Simulation summary

1. GaSbO4 (gallium antimonate) (No. 18), gap: HSE06, wavelength: 532, thickness: 500: r2SCAN calculated Kane energy parameter of the lowest vertical band-to-band transition 0.97 eV
2. MnSbO4 (No. 2): PBE theoretical density 5.88 g/cm^3, energy above the convex hull of competing phases 55 meV per atom, cohesive energy of the solid 4.62 eV per atom
3. Mg2ZnP2 (P-3m1): HSE06 calculated smallest valence-to-conduction band separation at the same k-point 1.99 eV
4. Na2MnP2O7 (disodium manganese diphosphate) (No. 15): r2SCAN+U maximum atomic magnetic moment μ_max 4.11 μB, μ_0M 0.00 T, ferromagnetic stabilization energy relative to the lowest competing magnetic order -3 meV per magnetic atom
5. orthorhombic dibismuth triselenide (No. 62): HSE06 calculated smallest valence-to-conduction band separation at the same k-point 1.53 eV, bandgap calculated with spin–orbit coupling (SOC) 0.99 eV; vs experiment: Bi2Se3 (rhombohedral, R-3m): band gap = 0.3 eV (single crystal); Bi2Se3 (tetradymite, R-3m): band gap = 0.27 eV (298 K)
6. PdBeLiBr5 (No. 8): r2SCAN+rVV10 calculated band-gap energy 0.80 eV
7. ZnCdBi2O6 (No. 146): HSE06 calculated smallest valence-to-conduction band separation at the same k-point 1.83 eV
8. Li3Eu2Bi (R-3m): the learned potential PET-OMATPES, at its own relaxed structure and not DFT's MLIP equilibrium volume V_0 26.98 Å3/atom, ΔE_f (MLIP-only relaxation) -0.390 eV per atom, energy relative to competing phases after MLIP-only relaxation 108 meV per atom
9. alpha-calcium difluoride, at 8 GPa: PBEsol volume per atom 12.3 Å3/atom; vs experiment: CaF2 (Fm-3m) at ambient pressure: volume = 13.50 Å³/atom (100 K, diffraction)
10. rock-salt TaC (Fm-3m), +1.6% biaxial strain in the (001) plane: LDA DOS within ~0.2 eV of E_F 0.321 states/eV per atom, average Fermi velocity 9.394 10⁵ m/s, orientationally averaged unscreened plasma frequency 8.171 eV, basal-plane Drude plasma energy ħω_p 8.142 eV, ω_p ∥ c 8.228 eV, direction-averaged ρλ 7.002 10⁻¹⁶ Ω m²; vs experiment: unstrained TaC (Fm-3m): plasma energy = 7.9 eV (fit to optical phase data)
11. LiHfNSe (Pmmn): HSE06 calculated smallest valence-to-conduction band separation at the same k-point 2.58 eV
12. Zr2LaNaO6 (No. 123): PBE calculated band-gap energy 3.19 eV
13. wakefieldite (yttrium vanadate): HSE06 calculated band-gap energy 4.49 eV; vs experiment: band gap = 3.8 eV (zircon, single crystal, optical absorption and reflectance)
14. Ru3Sc5 (No. 193): r2SCAN+rVV10 ω_p (maximum over directions) 3.36 eV, plasma frequency anisotropy (ω_p,max − ω_p,min) 1.20 eV
15. CuO (copper monoxide) (No. 131), +4.5% biaxial strain in the (100) plane: PBEsol volume per atom 11.3 Å3/atom; vs experiment: unstrained CuO (C2/c): volume = 10.11 Å³/atom (diffraction)
16. W2Hf2C3N (No. 194): PBE theoretical density 14.31 g/cm^3, energy above the convex hull of competing phases 80 meV per atom, cohesive energy of the solid 7.98 eV per atom, N(E_F) 0.29 per eV per atom
17. GaNiMnSb (No. 156): r2SCAN+rVV10 volume per atom 17.2 Å3/atom
18. VInLi4O6 (No. 8): PBE calculated band-gap energy 2.51 eV
19. Ra2AcPaO6 (C2/m): r2SCAN theoretical density 8.72 g/cm^3, cohesive energy of the solid 6.46 eV per atom
20. Cs2FeVO5 (Imma): r2SCAN theoretical density 4.06 g/cm^3, energy above the convex hull of competing phases 38 meV per atom, cohesive energy of the solid 4.98 eV per atom
21. Mn2K2OS2 (No. 139): r2SCAN+rVV10 maximum atomic magnetic moment μ_max 3.99 μB, μ_0M 0.00 T, ferromagnetic stabilization energy relative to the lowest competing magnetic order -125 meV per magnetic atom
22. calcite CaCO3 (R-3c), at 20 GPa: r2SCAN+rVV10 calculated band-gap energy 5.74 eV
23. Pb2TeSe (R-3m): LDA theoretical density 8.62 g/cm^3
24. SnPbAs2 (No. 160): HSE06@PBE (remark: doubtful: the step to a band edge, which was taken from another method's bands, may not hold here) calculated band-gap energy 0.63 eV
25. RbBrCl2 (No. 62): r2SCAN+rVV10 E_f -1.29 eV per atom; vs experiment: RbBrCl2 (phase not stated): formation enthalpy = -116.2 kcal/mol (298 K)
26. L1₁-ordered CuPt: isotropic Eliashberg theory in r2SCAN isotropic Eliashberg T_c 0.0 K
27. Si3GeO8 (No. 71): PBE (remark: doubtful: it includes the strain energy of another functional's geometry) alloy formation enthalpy from the P42/mnm parent compounds GeO2 and SiO2 18.70 meV per atom
28. BeCaC (No. 62): r2SCAN volume per atom 13.8 Å3/atom
29. L12 ScAl3 (Pm-3m): LDA DOS within ~0.2 eV of E_F 0.300 states/eV per atom, average Fermi velocity 7.813 10⁵ m/s
30. B9O (No. 63): r2SCAN theoretical density 2.57 g/cm^3, energy above the convex hull of competing phases 13 meV per atom, cohesive energy of the solid 6.34 eV per atom
31. 3C-SiC (F-43m), +1.2% shear strain between [001] and [110]: PBE+D4 (remark: doubtful) electron effective mass m* 0.29 m_e; vs experiment: unstrained SiC (3C, F-43m): electron mass = 0.32 m_e (conductivity)
32. Al2PdLi (No. 225): PET-OMAD-S (machine-learned potential) volume per atom 13.8 Å3/atom; vs experiment: volume = 13.81 Å³/atom (diffraction)